Task: estimate the DD-r2SCANH with spin-orbit coupling result for C3CdN3NaS3 in P6_3/m.
Answer: DD-r2SCANH minimum direct gap minus fundamental gap 0.09 eV

As measured, CuFeO2 (delafossite, rhombohedral, R-3m) has a saturation moment per atom of 1.25 μB (powder, in a saturating field, 8 K, pulsed-field magnetization).
Q: What does r2SCAN meta-GGA give for CuFeO2 in P4_1?
A: The net magnetization is 0.00 Bohr magnetons per atom.

Task: estimate the r2SCAN meta-GGA result for CLiNS in Pmn2_1.
Answer: maximum thickness-mode coupling k_t² for longitudinal bulk acoustic waves 1.1 %, maximum longitudinal piezoelectric coefficient d33 1.3 pC/N, maximum longitudinal piezoelectric stress coefficient 0.11 C/m², maximum e31,f 0.25 C/m², piezoelectric voltage coefficient g33 along the direction of its maximum 17.4 mV m/N and highest thin-film figure of merit for energy harvesting (e31,f²/ε) 0.7 GPa

In the lab, CuAlS2 (I-42d) shows a density of 3.47 g/cm³ (chalcopyrite).
Task: estimate the r2SCAN meta-GGA result for chalcopyrite CuAlS2 in I-42d.
Answer: crystal density 3.49 g/cm3 and decomposition energy (negative if stable) -63 meV per atom

Task: estimate the PBEsol, quasi-harmonic to first order result for GaLa3O in Pm-3m.
Answer: αL (directional mean, 300 K, PBEsol) 10.3 ppm/°C, mean linear CTE (300–1000 K, PBEsol) 11.0 ppm/°C, thermodynamic Gruneisen parameter γth from PBEsol at T = 300 K 1.38 and PBEsol thermal pressure coefficient at 300 K 2.27 MPa/K

Task: estimate the r2SCAN meta-GGA result for F6Li2Zr in C2/c.
Answer: crystal density 3.98 g/cm3, decomposition energy (negative if stable) 37 meV per atom and cohesion energy 5.22 eV/atom

Q: What does r2SCAN+rVV10 give for BaHgS2 in R-3m?
A: The formation enthalpy is -1.27 eV/atom.

Q: What does r2SCAN meta-GGA give for HfCu4Be in R3m?
A: The mean atomic volume is 12.4 Å³ per atom.